Simulation summary

Task: estimate the r²SCAN result for FrH2O2P (Pnma).
Answer: volume 20 Å³/atom

Task: estimate the MACE-MPA-0 (machine-learned potential) result for PbNb2O6 (C2/m).
Answer: lowest optical phonon at the zone centre (negative if imaginary) 50.80 cm⁻¹

Task: estimate the r2SCAN+rVV10 with HSE06 band edges result for Ru(0001)/SiO2(110) (rutile structure).
Answer: electron barrier 3.69 eV

Q: What does r²SCAN give for Na6O14Ti7 (10-11) (R-3)?
A: The surface energy is 1.1 J/m2.

Task: estimate the r2SCAN+rVV10 result for CuPd(110)/HfO2(−111) (baddeleyite structure).
Answer: spacing 1.56 Å

Q: What does r²SCAN give for CrPd14Ti (P4/mmm)?
A: The mean Bader basin volume (Ti) is 9.3 Å³, the mean Bader basin volume (Cr) is 10.4 Å³ and the mean Bader basin volume (Pd) is 15.5 Å³.

Task: estimate the r²SCAN result for AsBaFMn (P4/nmm).
Answer: energy above hull 0.0 meV/atom, cohesive energy 4.48 eV/atom and density 5.44 g/cm³

Q: What does HSE06 + SOC give for n-type conduction in C2CoLa (Cc)?
A: The highest power factor over relaxation time (300 K) is 9.5 ×10¹⁰ W/(m K² s), the highest power factor over relaxation time (600 K) is 27 ×10¹⁰ W/(m K² s) and the highest power factor over relaxation time (900 K) is 48 ×10¹⁰ W/(m K² s).

Q: What does r²SCAN give for AlHf3NiPdPtSbSn (Cm)?
A: The net magnetic moment is 0.0 μB/atom.

Task: estimate the r²SCAN result for Ni3Sc7 (P63mc).
Answer: electrons per atom (filled shells, Sc 3d) 1.9, band centre from the Fermi level (filled shells, Sc 3d) -1.43 eV, electrons per atom (filled shells, Ni 3d) 8.9 and band centre from the Fermi level (filled shells, Ni 3d) -2.26 eV

Task: estimate the r²SCAN result for Y4AgC2 (Cmcm).
Answer: volume 21 Å³/atom

Q: What does r²SCAN give for AgCu3 (P4/mmm)?
A: The plasma energy (a) is 8.8 eV and the plasma energy (c) is 8.4 eV.

Q: What does r²SCAN give for Ag3Bi2 (C2/m) (on the lattice of Ag3In2)?
A: The mean distance to the nearest neighbour is 2.754 Å and the mean distance from the Bi site to its 13 nearest neighbours is 3.185 Å.

Task: estimate the r²SCAN result for InMg2N (P63/mmc).
Answer: nearest neighbours (Mg–N) 2.12 Å and nearest neighbours (In–In) 3.21 Å

Q: What does MACE-MPA-0 (machine-learned potential) give for Lu2Mn3NiGa4 (C222) (remark: not the ground state)?
A: The formation energy is -0.3 eV/atom.

Q: What does r²SCAN give for HfRhSn (P-62c)?
A: The states at Fermi level with spin-orbit coupling is 0.38 per eV per atom.

Q: What does r²SCAN give for NdB6 (Pm-3m)?
A: The formation energy is -0.6 eV/atom.
When NdB6 (Pm-3m) is measured, the formation enthalpy is -327 kJ/mol (at 298 K).

Task: estimate the r²SCAN result for FeIrRuW (Pmmm).
Answer: electrons per atom (filled shells, W 5d) 4.8, band centre from the Fermi level (filled shells, W 5d) -3.75 eV, electrons per atom (filled shells, Fe 3d) 6.6, band centre from the Fermi level (filled shells, Fe 3d) -3.00 eV, electrons per atom (filled shells, Ru 4d) 7.3 and band centre from the Fermi level (filled shells, Ru 4d) -3.17 eV

Q: What does LDA give for HfIr3Sc2 (1 0 1) (P4/mmm) (11.9 Å film)?
A: The density of states within about 0.2 eV of the Fermi level is 0.506 states/eV per atom.

Q: What does mBEEF give for TaAu2Cu (P4/mmm)?
A: The volume is 15 Å³/atom.

Task: estimate the r²SCAN result for MgNi4Sc3 (R-3m).
Answer: absorption of a small sphere in water (400 to 700 nm) 22 μm²/μm³ and absorption of a small sphere in water (700 to 1350 nm) 7.6 μm²/μm³

Q: What does r2SCAN + SOC give for n-type conduction in As2LaP (Pm) (remark: The undoped crystal's own electrons and holes change the coefficient by 10 μV/K or more up to 10¹⁹ per cm³ at 300 K, up to 10²⁰ at 600 K and up to 10²⁰ at 900 K, and the second set's often at heavier doping and lower temperature too. Those values hang on the overlap, and on giving electrons and holes the same relaxation time. r2SCAN can close a real gap. HSE06 gives these bands no gap)?
A: The Seebeck coefficient at 600 K (doping 1e+18 per cm³) is -32 μV/K, the Seebeck coefficient at 600 K (doping 1e+19 per cm³) is -48 μV/K and the Seebeck coefficient at 600 K (doping 1e+20 per cm³) is -85 μV/K.

Q: What does r²SCAN give for Al8GaZn2 (C2/m)?
A: The width of hyperbolic range is 0.00 eV and the mean interband ε2 from 800 to 2500 nm is 55.

Task: estimate the r2SCAN+rVV10 shifted to the HSE06 gap result for Pb4SeCl6 (Cm).
Answer: refractive index at long wavelengths 2.39, electronic permittivity 5.71, refractive index at 589 nm 2.54, birefringence at long wavelengths 0.053, birefringence at 589 nm 0.068 and Abbe number 12